Computed values

ordered Mg₀.₂₅Zn₀.₇₅O (010) surface (P2₁/m), 7.5 Å film | EV93 | calculated smallest direct gap: 0.483 eV [measured: Mg0.25Zn0.75O (alloy, wurtzite, P63mc): band gap 3.8 eV (film, 300 K, optical absorption)]
AsSbSe₃ (Pnma) | r²SCAN+rVV10 and r²SCAN | electron Frohlich coupling: 0.509 | electron polaron binding: 10 meV | electron polaron mass: 0.18 m_e | mean longitudinal polar phonon: 20 meV
CaSSe (Cmcm) | HSE06+D3 | calculated band gap: 1.22 eV
CaFeRuB2 (I-4m2) | r2SCAN meta-GGA | volume: 14.4 Å³/atom
MnO₈Sb₂Sn (Cmmm), neutral native O interstitial, 24-atom cell | PBEsol+DMFT (remark: not the ground state) | largest lasting moment of a d shell in the paramagnet: 4.804 μB | largest instantaneous moment of a d shell: 4.824 μB
α-silver antimony sulfide (C2/c), Eu-for-Ag substitution, site 4e at 0 0.49 0.25 | r²SCAN with HSE06 band edges (remark: further charges may be stable) | emission width at 300 K (hole capture at charge 0): 0.37 eV
H₄K₂LiRb (Cmcm) | r2SCAN meta-GGA | field gradient Vzz (Rb): -2.02 ×10²¹ V/m² | field gradient's asymmetry (Rb): 0.73 | quadrupole coupling size (Rb): 6.51 MHz | highest NQR line (Rb): 3.54 MHz | field gradient Vzz (K): -0.94 ×10²¹ V/m² | field gradient's asymmetry (K): 0.97
BiCrSe₃ (P2₁/m), at 300 K | r²SCAN+rVV10 | frequency below which heat is carried in 100 nm grains (50%): 40 cm-1 | frequency below which heat is carried in 100 nm grains (90%): 108 cm-1
orthorhombic zinc silicon nitride (Pna2₁), -1% biaxial strain in the (001) plane | r2SCAN meta-GGA | longest distance from Zn to its first shell of neighbours: 2.041 Å | strain normal to the (001) plane: 0.465 %
Rb3NbPoSe3 (R3m) | r²SCAN+rVV10 shifted to the HSE06 gap | calculated onset above band gap: 0.00 eV | onset of direct absorption at 10 per μm: 2.62 eV | direct absorption at 589 nm: 0.00 per μm | efficiency of an ideal solar cell 0.5 μm thick by direct absorption: 13.5 %
AlCu₈Zn₂ (C2/m) | r2SCAN meta-GGA | states at the Fermi level per eV per atom of its element (Cu 3d): 0.084 | states at the Fermi level per eV per atom of its element (Zn 3d): 0.008 | states at the Fermi level per eV per atom of its element (Al 3p): 0.44
Li₂NpRb₂Te₄ (C2/m), Mössbauer hyperfine parameters of 237Np | r²SCAN+rVV10 | isomer shift against NpAl2 (Np): 5 mm/s
PtSn₃Sr₃ (P1̄), neutral N at an interstitial site, 28-atom cell | vdW-DF2 | density of states within about 0.4 eV of the Fermi level: 0.460 states/eV per atom
Ta2NbRh (P42/mmc) | r2SCAN meta-GGA | permittivity at 633 nm (ε1): -2.2 | permittivity at 633 nm (ε2): 40
Na2SiSeO6 (R3), +2.25% biaxial strain in the (11-20) plane | r2SCAN meta-GGA | lowest optical phonon at the zone centre (negative if imaginary): 185.0 cm⁻¹ | mean electronic relative permittivity: 3.047 | long-wavelength refractive index (mean over directions): 1.746
AlAu₂InLa (P4/nmm) | r2SCAN meta-GGA | unscreened plasma energy of free electrons: 5.07 eV | least unscreened plasma energy over polarisations: 4.46 eV | lowest plasmon: 11.33 eV | plasmonic quality −ε1/ε2 at 633 nm: 0.35 | sunlight absorbed by an opaque piece: 39 % | daylight through a 10 nm film: 34 %
Fe4O5 (Cmcm), (130) surface, ending in half a plane of FeO over FeO, O, Fe, O, FeO and FeO, from the bulk band edges | r²SCAN+U | surface ionization energy: 4.43 eV
Ca₃Cu₃Zn (C2/m) | r2SCAN meta-GGA | mean Bader charge (Ca): 1.31 e | mean Bader charge (Cu): -1.14 e | mean Bader charge (Zn): -0.51 e
Cl₅NSi₂ (P2₁/c) | r²SCAN+rVV10 | elastic constant (C46): 0.8 GPa
MoNb₂S₄Se₂ (Cm) | r²SCAN+rVV10 | states at the Fermi level: 0.21 per eV per atom
CuGdSi₂ (Cmcm) | r2SCAN meta-GGA | states at the Fermi level: 0.22 per eV per atom
CoZr₂ (I4/mcm) | WC | density of states within about 0.4 eV of the Fermi level: 1.134 states/eV per atom
Br₉Cs₃GaPu₂ (P3̄m1) | r²SCAN+rVV10 | formation energy: -1.79 eV/atom
Be₂S₂Se₃Zn₃ (R3m) | SOGGA | formation energy: -0.70 eV/atom